Computed values

Q: What does r²SCAN+U give for FeInTeO₆ in #102?
A: The bulk over shear modulus is 2.19, the longitudinal sound speed is 7.03 km/s, the transverse sound speed is 3.75 km/s, the mean sound speed is 4.19 km/s, the Debye temperature is 551 K and the minimum lattice thermal conductivity is 1.6 W/(m K).

Q: What does r²SCAN+rVV10 give for intermetallic MnNi₃Ga₂ in #164 (-0.75% biaxial strain parallel to (0001))?
A: The density of states within about 0.2 eV of the Fermi level is 0.584 states/eV per atom, the spin polarisation near the Fermi level is -29.15 %, the largest spin moment on one atom is 3.750 μB, the energy relative to the unstrained cell is 1.561 meV/atom and the mean in-plane stress, positive in tension is -2.871 GPa.

Q: What does r²SCAN give for NZP-type calcium zirconium phosphate (at T = 300 K)?
A: The isochoric heat capacity is 1.86 MJ/(m³ K).

Q: What does r²SCAN give for GeSi₃ in #115 (-1.5% biaxial strain parallel to (001))?
A: The volume is 20.3 Å³/atom.

Task: estimate the r²SCAN result for intermetallic TbTi₂Ga₄ in #139.
Answer: plasma frequency 2.64 eV, rms Fermi velocity 3.05 ×10⁵ m/s, resistivity times mean free path 23.6 ×10⁻¹⁶ Ω m², lowest plasma frequency 2.43 eV, highest plasma frequency 3.02 eV and resistivity times mean free path along best axis 19.6 ×10⁻¹⁶ Ω m²

Task: estimate the r²SCAN result for monazite samarium phosphate.
Answer: bulk modulus 132 GPa
Experimentally, it has a bulk modulus of 127 GPa (polycrystal).

Q: What does r²SCAN give for intermetallic Pd₃ZnIn₃ in #166?
A: The resistivity times mean free path along worst axis is 9.79 ×10⁻¹⁶ Ω m².

Q: What does r²SCAN give for intermetallic MnFe in #74?
A: The electrons per atom (filled shells, Mn 3d) is 5.7, the band centre from the Fermi level (filled shells, Mn 3d) is -2.87 eV, the electrons per atom (filled shells, Fe 3d) is 6.7 and the band centre from the Fermi level (filled shells, Fe 3d) is -2.95 eV.

Task: estimate the r²SCAN result for the lead zirconium titanium oxide Pb₃ZrTi₂O₉ in #8.
Answer: elastic constant (C46) -5.3 GPa

Q: What does GGA-PBEsol give for the francium osmium fluoride FrOsF₆ in #166?
A: The bulk modulus is 12 GPa.

Task: estimate the r²SCAN+rVV10 result for the cesium neptunium telluride CsNpTe₂ in #166.
Answer: hole mass (in the ab plane) 0.53 m_e and hole mass (along c) 1.9 m_e

Q: What does GGA-PBEsol give for the barium gold zinc germanide BaAuZnGe₂ in #107?
A: The lowest optical phonon at the zone centre (negative if imaginary) is 56.34 cm⁻¹, the resistivity from phonons at 300 K (in the basal plane) is 23.76 μΩ cm, the resistivity from phonons at 300 K (along c) is 23.21 μΩ cm, the electron-phonon coupling constant λ is 0.375 and the electrons' mean free path at 300 K is 9.976 nm.

Task: estimate the r²SCAN result for Va_Si-mediated Sn_Si diffusion in 4H-silicon carbide (charge state 0, unpaired electrons: 2).
Answer: migration barrier (within the (0 0 1) plane) 5.75 eV and top of the highest hop in which the guest moves 4.53 eV

Q: What does r²SCAN+rVV10 give for the titanium selenide Ti₃Se₂ in #139?
A: The field gradient Vzz (Se) is 3.41 ×10²¹ V/m² and the field gradient's asymmetry (Se) is 0.00.

Task: estimate the r²SCAN result for intermetallic Sr₂MgAu₄Sn₃ in #115.
Answer: colour CIELAB (L*) 80, colour CIELAB (a*) -2, colour CIELAB (b*) 5 and colour CIELAB (C*) 5

Q: What does r²SCAN give for intermetallic Mg₂NiGa₂ in #12?
A: The field gradient Vzz (Ni) is -1.21 ×10²¹ V/m², the field gradient's asymmetry (Ni) is 0.05, the quadrupole coupling size (Ni) is 4.73 MHz and the highest NQR line (Ni) is 2.36 MHz.

Task: estimate the TASK result for C₈O₄Te₂ in #29.
Answer: mean electron mass 2.60 m_e

Task: estimate the OFR2 result for HfSn₂GeO₈ in #12.
Answer: calculated band gap 2.07 eV

Q: What does r²SCAN give for TeSO4 in Cc?
A: The distance to the next valence band is 0.46 eV.

Q: What does r²SCAN give for intermetallic LaMgCu₂ in #194?
A: The density is 5.79 g/cm³, the energy above competing phases is 30 meV/atom, the cohesive energy is 3.51 eV/atom and the states at Fermi level is 0.74 per eV per atom.

Q: What does r²SCAN with HSE06 band edges give for an aluminum-on-magnesium substitution in Na₄MgTeO₆ in #5 (at the chemical potential limit most favorable to the defect) (remark: further charges may be stable)?
A: The formation energy with Fermi level in mid gap is 0.15 eV.

Q: What does HSE give for a chlorine-on-oxygen substitution next to a gallium-on-aluminum substitution in corundum (alumina)?
A: The net spin moment (charge +2) is 1 μB, the net spin moment (charge +1) is 0 μB and the net spin moment (charge -1) is 0 μB.

Task: estimate the HSE result for the cesium strontium mercury fluoride CsSrHgF₆ in #74.
Answer: calculated least direct gap 2.27 eV and calculated band gap with spin-orbit coupling 2.21 eV

Q: What does r²SCAN give for the strontium manganese sulfide Sr₂MnS₃ in #62 (at T = 600 K)?
A: The lattice thermal conductivity is 1.1 W/(m K), the isotopically pure lattice thermal conductivity is 1.1 W/(m K), the lattice thermal conductivity in 100 nm grains is 0.99 W/(m K), the lattice thermal diffusivity is 0.66 mm²/s, the isochoric heat capacity is 1.69 MJ/(m³ K) and the heat capacity weighted anharmonic linewidth percent of frequency is 4.3.

Task: estimate the r²SCAN+rVV10 result for the rubidium platinum plutonium sulfide Rb₂Pt₃PuS₆ in #69.
Answer: nearest neighbours (Pt–S) 2.34 Å, nearest neighbours (Pu–S) 2.72 Å and nearest neighbours (Rb–S) 3.24 Å

Q: What does r²SCAN with HSE06 band edges give for a magnesium-on-sodium substitution in Na₂HfSi₂O₇ in #2 (crystallographic site 2i, (x, y, z) = (0.26, 0.15, 0.51)) (remark: further charges may be stable)?
A: The unpaired electrons (charge +1) is 0.00 and the unpaired electrons (charge 0) is 1.

Task: estimate the HSE result for a boron-on-gallium substitution next to an oxygen-on-nitrogen substitution in gallium nitride.
Answer: binding energy (positive if they attract) (B_Ga(0) + O_N(+1) → B_Ga–O_N(+1)) 0.53 eV

Q: What does r²SCAN+rVV10 give for tunisite (NaCa₂Al₄(CO₃)₄(OH)₈Cl)?
A: The bulk modulus is 78 GPa.

Task: estimate the GGA-PBEsol result for lead dioxide in #141.
Answer: bulk modulus 105 GPa
In the lab, PbO2 (III) shows a bulk modulus of 223 GPa.

Q: What does r²SCAN give for Ca2HfPt4Si3 in P-4m2?
A: The quadrupole coupling size (Hf) is 579 MHz and the highest NQR line (Hf) is 124 MHz.

Q: What does the study of adsorption in HSE06 (starting from r²SCAN's structures) give for the (31-2) surface of Ta2V3C4 in C2/m?
A: The adsorption energy of O by HSE06 is -1.067 eV.

Task: estimate the r²SCAN result for intermetallic AgAu₃InGa in #11.
Answer: permittivity at 633 nm (ε1) -21 and permittivity at 633 nm (ε2) 17